[r2SCAN] Sr2GaSbS5 [Cmc21]: mean electronic permittivity = 6.36
[r²SCAN+rVV10] ZnMnIn4S8 [Cm], at T = 300 K: frequency below which heat is carried in 100 nm grains (50%) = 54 cm-1, frequency below which heat is carried in 100 nm grains (90%) = 96 cm-1
[r²SCAN + spin-orbit coupling] Cu2MgSnSe4 [P-42m] (remark: The undoped crystal's own electrons and holes change the coefficient by 10 μV/K or more up to 10²⁰ per cm³ at 300 K, up to 10²¹ at 600 K and up to 10²¹ at 900 K, and the second set's often at heavier doping and lower temperature too. Those values, of which some even have their sign reversed, hang on the overlap, and on giving electrons and holes the same relaxation time. r2SCAN can close a real gap. HSE06 gives these bands a gap of 0.40 eV): undoped Seebeck coefficient (a, 300 K) = 7 μV/K, undoped Seebeck coefficient (a, 600 K) = 1 μV/K, undoped Seebeck coefficient (a, 900 K) = -4 μV/K, undoped Seebeck coefficient (c, 300 K) = 6 μV/K, undoped Seebeck coefficient (c, 600 K) = -10 μV/K, undoped Seebeck coefficient (c, 900 K) = -27 μV/K
[HSE06] HfZrMoIr [F-43m]: formation energy = -0.64 eV per atom
[r²SCAN+rVV10] CuInSnSe4 [Imma]: mean Bader basin volume (Cu) = 16.0 Å³, mean Bader basin volume (In) = 16.3 Å³, mean Bader basin volume (Sn) = 17.1 Å³, mean Bader basin volume (Se) = 29.4 Å³
[r2SCAN] NiSnF6 [R-3] (remark: without LO-TO splitting): highest zone-center phonon = 612 cm⁻¹
[BEEF-vdW] MgCuP [P4/nmm] (remark: doubtful: the gap is so narrow that the bands may be inverted): electron effective mass = 0.52 electron masses
[r2SCAN] ScNiAlN [P4/nmm]: permittivity at 633 nm (ε1) = 2.8, permittivity at 633 nm (ε2) = 11
[r2SCAN] ErRe2 [P63/mmc]: unscreened plasma energy of free electrons = 4.14 eV, least unscreened plasma energy over polarisations = 3.94 eV, plasmonic quality −ε1/ε2 at 633 nm = 0.26, sunlight absorbed by an opaque piece = 36 %, daylight through a 10 nm film = 18 %, mean interband ε2 from 800 to 2500 nm = 54
[r2SCAN] MgPdZn [Cmcm]: nearest neighbours (Pd–Zn) = 2.65 Å, nearest neighbours (Mg–Pd) = 2.71 Å
[r2SCAN] BaGe4O9 [P321]: thermal expansion at 300 K (a) = 5.3 ppm/K, thermal expansion at 300 K (b) = 5.3 ppm/K, thermal expansion at 300 K (c) = 5.0 ppm/K
[r2SCAN] Pd9Cu2Zn [P4/mmm]: interband ε2 (0.5 eV) = 88, interband ε2 (0.75 eV) = 45, interband ε2 (1 eV) = 29, interband ε2 (1.25 eV) = 26, interband ε2 (1.5 eV) = 23, interband ε2 (2 eV) = 17
[r2SCAN] NaRhUSe3 [Cmcm]: states at the Fermi level per eV per atom of its element (Rh 4d) = 0.73, states at the Fermi level per eV per atom of its element (U 6d) = 0.11, states at the Fermi level per eV per atom of its element (U 5f) = 1.02, states at the Fermi level per eV per atom of its element (Se 4p) = 0.13
[PBEsol] Sc2S3 [P-1]: bulk modulus = 70 GPa
[r²SCAN+rVV10] C6ON4 [P21/c], (20-1) surface: surface energy = 0.17 J/m²
[r2SCAN] Cr3Si-type Nb3Al: states at the Fermi level = 1.65 per eV per atom
[PBEsol] Ta3Cr4 [I4/mmm]: bulk modulus = 241 GPa
[Boltzmann equation in the hybrid HSE06] chalcopyrite ZnSiAs2: share of the lattice thermal conductivity that is tunnelling between modes at 300 K by the Boltzmann equation in HSE06 = 1.00 %, ratio of the best direction's lattice thermal conductivity to the worst's at 300 K by the Boltzmann equation in HSE06 = 1.03, lattice thermal conductivity in its worst direction at 300 K by the Boltzmann equation in HSE06 = 20.70 W/(m K), mean width of the phonons, as a share of their frequency, at 300 K by the Boltzmann equation in HSE06 = 0.50 %, mean lattice thermal conductivity in HSE06 at 300 K = 21.06 W/(m K); vs experiment: thermal conductivity = 14 W/(m K) (300 K)
[r2SCAN] alpha-Ti, W at infinite dilution (remark: it replaces Ti): heat of solution from its element = 0.81 eV, heat of solution at saturation = 0.92 eV, change of volume = -2.4 Å³ per solute atom, strongest binding with a neighbouring vacancy = 0.15 eV
[r2SCAN] K3Cu3Th2S7 [Cmcm]: lattice constant a = 4.057 Å, lattice constant b = 14.172 Å, lattice constant c = 24.698 Å
[r²SCAN+rVV10] FrHgCmSe3 [Cmcm]: field gradient Vzz (Fr) = 13.0 ×10²¹ V/m², field gradient's asymmetry (Fr) = 0.07
[r²SCAN shifted to the HSE06 gap + spin-orbit coupling] Ra2BiNbO6 [R-3]: refractive index at long wavelengths = 2.30, electronic permittivity = 5.28, refractive index at 589 nm = 2.41, birefringence at long wavelengths = 0.003, birefringence at 589 nm = 0.002, Abbe number = 13
[r²SCAN+U] Sr4ZnFe3O12 [Im-3m]: field gradient Vzz (Sr) = 0.05 ×10²¹ V/m², field gradient's asymmetry (Sr) = 0.00, quadrupole coupling size (Sr) = 0.356 MHz, highest NQR line (Sr) = 0.059 MHz, field gradient Vzz (Zn) = 0.00 ×10²¹ V/m², field gradient Vzz (Fe) = -6.30 ×10²¹ V/m²
[HSE06] Ba2RhNpS6 [C2/m]: theoretical least direct gap = 1.09 eV